{"compound": "NbGeP", "space_group": "P4/nmm", "method": "N12", "N(E) within ~0.2 eV of E_F [states/eV per atom]": 0.260}
{"compound": "palladium boride (Pd3B)", "space_group": "Pnma", "system": "silver on the palladium site (13-fold site), 1/24 substitution", "method": "r2SCAN+SOC", "N(E) within ~0.4 eV of E_F [states/eV per atom]": 0.355}
{"compound": "CaFeOSe", "space_group": "Cmc21", "method": "r2SCAN and HSE06", "elastic constant C11 [GPa]": 116, "elastic constant C12 [GPa]": 58.9, "elastic constant C13 [GPa]": 32.8, "elastic constant C22 [GPa]": 84.0, "elastic constant C23 [GPa]": 32.8, "elastic constant C33 [GPa]": 143}
{"compound": "RbIrSbO6", "space_group": "P312", "method": "PBEsol", "remark": "doubtful", "volume per atom [Å³/atom]": 17}
{"compound": "Gd-Ga compound GdGa6", "space_group": "P4/nbm", "method": "r2SCAN", "magnetic moment [μB per atom]": 0.0}
{"compound": "Ga2NP", "space_group": "P3m1", "system": "(10-10) biaxial strain, ε_∥ = +2.4%, ε_⊥ = 0", "method": "PBEsol", "average distance from each atom to its closest neighbor [Å]": 2.087, "d_min(Ga–first shell) [Å]": 1.982, "distance from Ga to its farthest first-shell neighbor [Å]": 2.417}
{"compound": "C9H11AlO2Se", "space_group": "P-1", "method": "r2SCAN+rVV10", "shear modulus μ [GPa]": 4.7, "elastic modulus [GPa]": 12.2, "Poisson's coefficient ν": 0.30, "crystallographic density D_x [g/cc]": 1.68, "K [GPa]": 9.8, "universal anisotropy index (5G_V/G_R + K_V/K_R − 6)": 2.5}
{"compound": "Mg-Ni-Rh-Al compound MgNiRhAl", "space_group": "F-43m", "method": "r2SCAN", "bare plasma frequency ω_pl [eV]": 5.43, "RMS Fermi velocity [×10⁵ m/s]": 5.89, "bulk resistivity × electron mean free path [×10⁻¹⁶ Ω m²]": 12.1}
{"compound": "Dy4B6O15", "space_group": "C2/c", "system": "at 300 K", "method": "r2SCAN", "wavenumber below which modes carry 50% of the heat in a polycrystal with 100 nm grains [cm-1]": 70, "wavenumber below which modes carry 90% of the heat in a polycrystal with 100 nm grains [cm-1]": 425}
{"compound": "Ca7Ge3N2", "space_group": "Cmmm", "method": "r2SCAN", "elastic constant C11 [GPa]": 122, "elastic constant C12 [GPa]": 25.5, "elastic constant C13 [GPa]": 25.8, "elastic constant C22 [GPa]": 85.8, "elastic constant C23 [GPa]": 25.8, "elastic constant C33 [GPa]": 125}
{"compound": "copper titanium telluride (CuTi2Te4)", "space_group": "Fd-3m", "method": "r2SCAN+rVV10", "orbital-resolved DOS at E_F for Cu 3d (eV⁻¹ per Cu atom)": 0.053, "orbital-resolved DOS at E_F for Ti 3d (eV⁻¹ per Ti atom)": 1.40, "orbital-resolved DOS at E_F for Te 5s (eV⁻¹ per Te atom)": 0.005, "orbital-resolved DOS at E_F for Te 5p (eV⁻¹ per Te atom)": 0.11}
{"compound": "Te4O9", "space_group": "R-3", "system": "C on O's site, site 18f at 0.03 0.77 0.55, in equilibrium with the phases into which the crystal would decompose", "method": "r2SCAN+rVV10 with HSE06 band edges", "remark": "further charges may be stable", "formation energy at the VBM for charge state +2 [eV]": 2.73, "formation energy at the VBM for charge state +1 [eV]": 5.06, "formation energy at the VBM for charge state 0 [eV]": 7.46}
{"compound": "Ti-Ta-Cr compound TiTaCr", "space_group": "Cmmm", "method": "r2SCAN", "volume per atom [Å³/atom]": 16}
{"compound": "Na2MnTi2Te6", "space_group": "C2/m", "method": "r2SCAN+rVV10", "N(E_F) including spin-orbit coupling [per eV per atom]": 0.27}
{"compound": "sodium phosphide (NaP7)", "space_group": "I41/acd", "method": "r2SCAN shifted to the HSE06 gap", "theoretical absorption onset relative to the band gap [eV]": 0.10, "optical absorption edge at 10 μm⁻¹ (direct transitions only) [eV]": 2.69, "linear absorption coefficient (direct transitions, 589 nm) [per μm]": 0.00, "ideal solar cell efficiency η (thickness L = 0.5 μm, direct absorption) [%]": 11.0}
{"compound": "barium magnesium arsenide (Ba2MgAs2)", "space_group": "Cmc21", "system": "praseodymium on the barium site, Wyckoff 4a (0, 0.04, 0), at the chemical potential limit that most favors the defect", "method": "r2SCAN+rVV10 with HSE06 band edges", "formation energy at the VBM for charge state +1 [eV]": -0.80, "formation energy at the VBM for charge state 0 [eV]": 0.63}
{"compound": "Cr-Pt compound CrPt3", "space_group": "P63/mmc", "method": "r2SCAN", "N(E) within ~0.4 eV of E_F [states/eV per atom]": 1.092, "degree of spin polarisation around E_F [%]": 47.18, "highest spin moment of any atom [μB]": 3.191, "expt.": "CrPt3 (Pm-3m): ordered moment = 2.88 μB (for Cr, polarized neutron diffraction)"}
{"compound": "Sc4IrZn2Al", "space_group": "R-3m", "method": "r2SCAN", "absorptive part of the interband relative permittivity at 0.5 eV": 62, "absorptive part of the interband relative permittivity at 0.75 eV": 34, "absorptive part of the interband relative permittivity at 1 eV": 27, "absorptive part of the interband relative permittivity at 1.25 eV": 25, "absorptive part of the interband relative permittivity at 1.5 eV": 21, "absorptive part of the interband relative permittivity at 2 eV": 20}
{"compound": "KZnBr3·2H2O", "space_group": "P21/c", "method": "r2SCAN", "shear modulus μ [GPa]": 6.4, "elastic modulus [GPa]": 16.6, "Poisson's coefficient ν": 0.30, "crystallographic density D_x [g/cc]": 3.09, "K [GPa]": 14.0, "universal anisotropy index (5G_V/G_R + K_V/K_R − 6)": 0.38, "expt.": "KZnBr3(H2O)2 (β, P212121): density = 3 g/cm³ (single crystal, directly measured density)"}
{"compound": "lithium scandium rhodium antimonide (LiScRhSb)", "space_group": "F-43m", "method": "HISS", "volume per atom [Å³/atom]": 16}
{"compound": "Ba-Mg-Ag-Sn compound BaMgAgSn2", "space_group": "I-4m2", "method": "r2SCAN", "shear modulus μ [GPa]": 28.0, "elastic modulus [GPa]": 69.9, "Poisson's coefficient ν": 0.25, "crystallographic density D_x [g/cc]": 6.01, "K [GPa]": 46.7, "universal anisotropy index (5G_V/G_R + K_V/K_R − 6)": 0.08}
{"compound": "rubidium lanthanum oxide (RbLaO2)", "space_group": "P63/mmc", "method": "r2SCAN shifted to the HSE06 gap", "optical absorption edge at 1 μm⁻¹ (direct transitions only) [eV]": 5.09, "theoretical absorption onset relative to the band gap [eV]": 0.12, "optical absorption edge at 10 μm⁻¹ (direct transitions only) [eV]": 5.53, "linear absorption coefficient (direct transitions, 589 nm) [per μm]": 0.00, "ideal solar cell efficiency η (thickness L = 0.5 μm, direct absorption) [%]": 0.0}
{"compound": "K3TaSeTe3", "space_group": "R3m", "method": "MACE-MPA-0 (machine-learned potential)", "volume per atom [Å³/atom]": 40}
{"compound": "CdZn7Se2Te6", "space_group": "Pmm2", "method": "PBEsol", "lowest q = 0 optical phonon frequency ν_opt (minus sign if imaginary) [cm-1]": 30.63}